First-principles data

MoRhPt [I4mm, No. 107] | DFT-PBEsol | product of resistivity and electron mean free path in the ab plane: 5.191 10⁻¹⁶ Ω m² | c-axis resistivity–mean free path product: 16.26 10⁻¹⁶ Ω m² | Hill-averaged Poisson ratio: 0.288 | longitudinal sound speed in the polycrystalline material: 5.603 km/s | polycrystalline transverse sound velocity: 3.055 km/s | Debye temperature (elastic): 416.1 K
CaHf(AsO₄)₂ [I-4m2, No. 119], at 300 K | DFT-r2SCAN | κL: 7.4 W/mK | isotope-pure lattice thermal conductivity (LTC): 7.5 W/mK | lattice thermal conductivity at a grain size of 100 nm: 5.0 W/mK | lattice heat diffusivity: 3.0 mm²/s | ρc_v: 2.46 MJ/(m³ K) | heat-capacity-weighted phonon–phonon linewidth in per cent of frequency: 1.7
Ba₂Ir₂In₃ [C2/m, No. 12] | DFT-r2SCAN | DOS(EF): 0.40 per eV per atom
Sr₃BiN [Pm-3m, No. 221] | DFT-HSE06 | theoretical electronic band gap: 0.92 eV [experiment: optical gap = 0.89 eV (at an unstated temperature, by diffuse reflectance, on a powder)]
SrNiHf₂O₆ [C2/m, No. 12] | r²SCAN+U | calculated density: 7.77 g/cm^3 | decomposition energy ΔEd (compound minus competing phases): 63 meV per atom
beta-ReCl4 [P2/c], at 300 K | r²SCAN+rVV10 | force from third-order IFCs as % of that from second-order IFCs at classical thermal displacements: 16 | percentage contribution of four-phonon processes to the scattering of heat-carrying phonons: 17 | Wigner coherence term as a percentage of total κL: 9
Ca₃₅ZrN₁₂Te₁₈ [P1, No. 1] | r²SCAN+rVV10 | E_form: -1.55 eV atom⁻¹
Mg₃Pt₁₂Zn [P4/mmm, No. 123] | DFT-r2SCAN (remark: metallic, and in good metals electrons carry most of the heat) | B/G: 2.56 | longitudinal sound velocity: 4.34 km/s | transverse speed of sound: 2.20 km/s | average elastic wave velocity vm: 2.47 km/s | Debye characteristic temperature: 297 K | κL,min: 0.80 W/mK
m-HfO₂, S-O pair (S_O–Oᵢ) | DFT-HSE06 | metastable transition level ε(2-/-) measured from the VBM: 2.65 eV | metastable transition level ε(2-/-) measured down from the CBM: 3.03 eV
TiMoAuAl [Pmmm] | DFT-r2SCAN | principal component of the electric field gradient at the titanium site: 3.50 ×10²¹ V/m² | Ti-site field-gradient asymmetry parameter: 0.49 | absolute value of the nuclear quadrupole coupling constant of titanium: 20.9 MHz | highest zero-field quadrupole resonance frequency of the Ti nuclei: 4.36 MHz | principal component of the electric field gradient at the molybdenum site: 6.92 ×10²¹ V/m² | Mo-site field-gradient asymmetry parameter: 0.80
HfZr₂TiO₈ [P-42m, No. 111], +1% biaxial strain in the (100) plane | DFT-r2SCAN | c-axis lattice parameter: 5.113 Å | calculated density: 6.762 g/cm^3 | mean distance to the closest neighbouring atom: 1.998 Å | shortest bond length from Zr to its first coordination sphere: 2.088 Å | longest Zr bond length in the first coordination shell: 2.374 Å | out-of-plane strain ε⊥ for the (100) orientation: -0.712 %
Bi₅CoFe₄O₁₅ [P1, No. 1] | r²SCAN+U | magnitude of the Co spin magnetic moment with spin-orbit coupling: 2.89 μ_B | magnitude of the Fe spin magnetic moment with spin-orbit coupling: 3.88 μ_B | total spin moment (SOC included): 1.00 μB per formula unit
Bi [C2/m, No. 12] | r²SCAN+rVV10 | shear modulus of elasticity: 11.1 GPa | elastic modulus: 30.4 GPa | Poisson coefficient: 0.37 | calculated density: 10.5 g/cm^3 | inverse volume compressibility: 35.3 GPa | universal elastic anisotropy index: 7.5 [experiment: Bi (R-3m): shear modulus = 12 GPa (cast), Young's modulus = 32 GPa (in tension), Poisson's ratio = 0.33 (isotropic), bulk modulus = 31.3 GPa (293 K); Bi (arsenic structure, R-3m): density = 9.75 g/cm³]
LaRhO₃ [Pnma, No. 62] | DFT-HSE06 | ion-clamped dielectric constant: 6.51 | refractive index: 2.55 | birefringence Δn: 0.051 | optical reflectivity at photon energies below Eg: 0.191 | optical polarizability: 9.69 Å³ per formula unit
Cu₂P₇ [C2/m, No. 12], H in an interstitial position (Hᵢ) | DFT-HSE06 | transition level ε(-/+) measured from the VBM: 0.74 eV | transition level ε(-/+) measured down from the CBM: 0.55 eV
SrNi₂Al₉ [I4₁/amd, No. 141] | DFT-r2SCAN | shortest Ni–Al distance: 2.53 Å | distance between nearest aluminum atoms: 2.61 Å | shortest Sr–Al distance: 3.32 Å
Ga₁₅SbS₁₆ [P3m1, No. 156] | HSE06+D3 | V/N: 21.4 Å3/atom
C16H12N2O2 [P-1] | r²SCAN+rVV10 shifted to the HSE06 gap | refractive index (589 nm, 46° from c): 1.63 | refractive index at 589 nm for light polarized at 20° to a: 2.05 | principal refractive index at 589 nm (34° from b): 2.14
SrCa₂Bi₂ [P-3m1, No. 164], at 600 K | r²SCAN+rVV10 | lattice thermal conductivity along the a axis: 1.2 W/mK | lattice thermal conductivity along the b axis: 1.2 W/mK | κ_lat (c axis): 1.3 W/mK
Tb₇CoI₁₂ [R-3, No. 148], at 300 K | r²SCAN+rVV10 | median mean free path of heat-carrying phonons: 33 nm | v_median of heat-carrying phonons: 1.4 km/s | median lifetime of the phonons responsible for heat conduction: 22 ps
KTi₂Cl₆ [C2/m, No. 12] | r²SCAN+U+rVV10 shifted to the HSE06 gap | refractive index along the b axis at 589 nm: 1.16 | refractive index (589 nm, 21° from c): 1.78 | refractive index at 589 nm for light polarized at 20° to a: 1.80
CoV₅(PO₄)₆ [P1, No. 1] | r²SCAN+U | local magnetic moment on Co: 2.60 μ_B
LaMgZn₂ [Fm-3m, No. 225], (111) face, outermost layer a half-occupied layer of Zn, subsurface La | DFT-r2SCAN | work function Φ: 3.06 eV
body-centered cubic La | r²SCAN+rVV10 | V/N: 37.4 Å3/atom [experiment: La (Fm-3m): volume = 37.30 Å³/atom (diffraction)]